{"formula": "orthorhombic ZnSb", "xc": "hybrid DFT (HSE06)", "calculated energy gap [eV]": 0.6, "observed": "band gap 0.5 eV"}
{"formula": "Sr2CoHfO6", "sg": "Fm-3m", "xc": "r2SCAN+U", "calculated energy gap [eV]": 1.3}
{"formula": "Tl2Ga4O9", "sg": "P63/mcm", "xc": "hybrid DFT (HSE06)", "calculated energy gap [eV]": 2.1}
{"formula": "Li2Ge", "sg": "Cmcm", "xc": "DFT-PBEsol", "calculated energy gap [eV]": 0.0}
{"formula": "CaMgGa3", "sg": "I-4m2", "case": "in the CaZnGa3 lattice", "xc": "DFT (LDA)", "calculated energy gap [eV]": 0.0}
{"formula": "Ga2AlP3", "sg": "P3m1", "xc": "hybrid DFT (HSE06)", "calculated energy gap [eV]": 2.3}
{"formula": "SrNb2O6", "sg": "P21/c", "xc": "hybrid DFT (HSE06)", "calculated energy gap [eV]": 4.5, "observed": "band gap 4.18 eV (powder, UV-vis diffuse reflectance absorption edge)"}
{"formula": "LaNi3PtB", "sg": "P6/mmm", "xc": "DFT (r2SCAN)", "calculated energy gap [eV]": 0.0}
{"formula": "Ni2PdPt5", "sg": "P1", "xc": "hybrid DFT (HSE06)", "calculated energy gap [eV]": 0.0}
{"formula": "NiAs-type BaO", "sg": "P63/mmc", "xc": "hybrid DFT (HSE06)", "calculated energy gap [eV]": 3.8, "observed": "BaO (Fm-3m): band gap 4.2 eV (single crystal)"}
{"formula": "Pb3SnS2Se2", "sg": "Cmmm", "case": "at 4 GPa", "xc": "hybrid DFT (HSE06)", "calculated energy gap [eV]": 0.0}
{"formula": "PoSbBr", "sg": "P3m1", "case": "2D slab, 4-layer slab", "xc": "TPSS", "calculated energy gap [eV]": 0.0}
{"formula": "Sr5Ru4O15", "sg": "P-3c1", "xc": "hybrid DFT (HSE06)", "calculated energy gap [eV]": 1.8}
{"formula": "Ta3Fe", "sg": "P4/mmm", "xc": "DFT-PBEsol", "calculated energy gap [eV]": 0.0}
{"formula": "AlGa2N3", "sg": "Imm2", "xc": "r2SCAN0", "calculated energy gap [eV]": 4.8, "observed": "AlGa2N3 (alloy, P63mc): band gap 4.09 eV (film, photoluminescence peak)"}
{"formula": "(Sb0.75Rh0.25)2Te3", "sg": "R-3m", "case": "configurationally random alloy", "xc": "hybrid DFT (HSE06)", "calculated energy gap [eV]": 0.3}
{"formula": "Hf3Ge3N8", "sg": "R-3m", "case": "-3% biaxial strain in the (11-20) plane", "xc": "optB86b-vdW", "calculated energy gap [eV]": 1.3}
{"formula": "CoAl2O4", "sg": "Fd-3m", "xc": "r2SCAN+U", "calculated energy gap [eV]": 4.0, "observed": "CoAl2O4 (Fd-3m): band gap 3.9 eV (powder, nanostructure, diffuse reflectance)"}
{"formula": "CaMnAlIn2", "sg": "P4/mmm", "case": "in the BaMnAlIn2 lattice", "xc": "PBEsol+SOC", "remark": "doubtful", "calculated energy gap [eV]": 0.0}
{"formula": "Ti6N6TeS2", "sg": "P-31m", "case": "in the Zr6N6TeS2 lattice", "xc": "HSEsol", "calculated energy gap [eV]": 0.0}
{"formula": "AgInTeSe", "sg": "R3m", "xc": "hybrid DFT (HSE06)", "calculated energy gap [eV]": 0.0}
{"formula": "Ti2NiPdGe2", "sg": "Pm", "xc": "hybrid DFT (HSE06)", "calculated energy gap [eV]": 0.6}
{"formula": "LuScSe2", "sg": "R3m", "xc": "HISS", "calculated energy gap [eV]": 0.0}
{"formula": "Mg2Cd3Se3Te2", "sg": "R3m", "case": "(11-20) surface, 6.6 Å film", "xc": "hybrid DFT (HSE06)", "calculated energy gap [eV]": 2.5}